β-TeO2 (No. 61), neutral O vacancy, Wyckoff 8c, x = 0.02, y = 0.21, z = 0.33, oxygen-rich
functional: r2SCAN+rVV10
formation energy without structural relaxation: 3.51 eV
ΔM_tot: 0.0 Bohr magnetons

Hf2TiZn6 (P6/mmm)
functional: r2SCAN
bulk modulus K: 118 GPa

Y2SiAt2 (No. 166)
functional: r2SCAN+rVV10
energy separation between the two highest valence bands: 0.00 eV

Zn5Te4Se (No. 156)
functional: r2SCAN+rVV10
calculated energy gap: 1.0 eV

bixbyite In2O3 (Ia-3), C on O's site
functional: PBE0
remark: at or just beyond a band edge in HSE06
(2+/-) CTL above the VBM: 3.11 eV
(2+/-) CTL below the CBM: 0.19 eV

AgCdAsS3 (No. 95), ion: Mn2+
functional: a hybrid's calculation of manganese's light (HSE06 ΔSCF on r2SCAN+U's structure, scaled to measurement)
emission energy E_em of Mn²⁺: 1.46 eV

La3CoWO6S3 (No. 176), S vacancy, under the most favorable growth conditions for the defect
functional: r2SCAN with HSE06 band edges
remark: further charges may be stable
defect formation enthalpy with the Fermi energy at midgap: 0.47 eV

VSbO2Br (No. 11)
functional: r2SCAN+U
ΔE_f: -1.5 eV atom⁻¹

Zr2NiAl3 (No. 166), (21-31) face
functional: r2SCAN
specific surface energy: 2.0 J m⁻²

Na3ScF6 (No. 14)
functional: r2SCAN
elastic tensor component C11: 79.1 GPa
elastic tensor component C12: 37.1 GPa
elastic tensor component C13: 27.3 GPa
elastic tensor component C22: 103 GPa
elastic tensor component C23: 30.5 GPa
elastic tensor component C33: 77.1 GPa

Cs3U2O6(AsO4) (No. 15)
functional: r2SCAN
electric field gradient (EFG) V_zz at arsenic nuclei: 1.90 ×10²¹ V/m²
quadrupole asymmetry parameter for arsenic: 0.45
absolute value of eQV_zz/h at the arsenic nucleus: 14.3 MHz
highest As NQR frequency: 7.38 MHz

HfTiZn4 (No. 216)
functional: r2SCAN
smallest zinc–zinc separation d_min: 2.54 angstrom
shortest Hf–Zn bond length: 2.98 angstrom
shortest Ti–Zn bond length: 2.98 angstrom

ZrW6Mo5 (No. 71)
functional: r2SCAN
imaginary part of the dielectric constant due to interband transitions at 0.5 eV: 87
imaginary part of the dielectric constant due to interband transitions at 0.75 eV: 38
imaginary part of the dielectric constant due to interband transitions at 1 eV: 34
imaginary part of the dielectric constant due to interband transitions at 1.25 eV: 33
imaginary part of the dielectric constant due to interband transitions at 1.5 eV: 31
imaginary part of the dielectric constant due to interband transitions at 2 eV: 25

beta-MgMoO4 (C2/m), Sn substituting for Mg (site 2 of 2), 1 in 8
functional: r2SCAN+rVV10
calculated width of the largest electronic gap close to E_F: 2.519 eV
calculated energy gap between occupied and unoccupied states: 2.519 eV
experiment: MgMoO4 (C2/m): optical gap 4.97 eV (the energy at which the edge's Urbach tails converge, from 100 to 500 K, by optical absorption, on a single crystal)

Ge4O3F9 (No. 146)
functional: r2SCAN+rVV10
bulk modulus K: 54 GPa

Tl3ThNp2Te6 (No. 12)
functional: r2SCAN+rVV10
Tl 6s orbital occupancy per atom: 1.9
Tl 6s-band center vs. E_F (occupied states): -6.24 eV
Tl 6p orbital occupancy per atom: 1.0
Th 6d orbital occupancy per atom: 2.5
Th 5f orbital occupancy per atom: 0.6
Th 5f-band center vs. E_F (occupied states): -2.63 eV

Li2In2SiSe6 (No. 9)
functional: r2SCAN
ρ_calc: 4.35 g cm⁻³
ΔE vs. competing phases: -4 meV/atom
atomisation energy per atom: 3.44 eV atom⁻¹
experiment: density 4.489 g/cm³ (monoclinic, from X-ray cell)

K2SrNi(NO2)6 (Fm-3)
functional: r2SCAN+U
average K Bader charge: 0.92 e
average Sr Bader charge: 1.67 e
average Ni Bader charge: 1.21 e
average N Bader charge: 0.45 e
average O Bader charge: -0.62 e

Na2Pb2S3 (No. 12)
functional: SCAN+rVV10
calculated energy gap: 1.4 eV

rhenium(0001) coating on tetragonal zirconia-structured zirconia(101)
functional: r2SCAN+rVV10 with HSE06 band edges
n-SBH: 1.71 eV

amorphous SiO2-GeO2 (45 mol% GeO2, balance SiO2)
functional: r2SCAN+rVV10
remark: a learned potential made the glass; the cells have voids
amorphous limit of thermal conductivity (Cahill–Pohl) at 300 K: 0.84 W m-1 K-1
Cahill–Pohl κ_min(T → ∞): 0.92 W m-1 K-1
longitudinal wave velocity: 4.74 km s⁻¹
transverse speed of sound: 2.81 km s⁻¹

Li2WO4(IV)
functional: r2SCAN
m_e*[001]: 4.3 m₀
m_e* along b: 4.8 m₀

Nb3Au (Pm-3n), +1% biaxial strain in the (110) plane, other dimensions held
functional: HSE06
remark: without LO-TO splitting
highest optical phonon frequency at Γ: 187 cm⁻¹

Nb2MnPd (No. 123), (110) face, 6.1-Å-thick slab
functional: PBEsol
remark: doubtful
DOS within ~0.2 eV of E_F: 0.617 states/eV per atom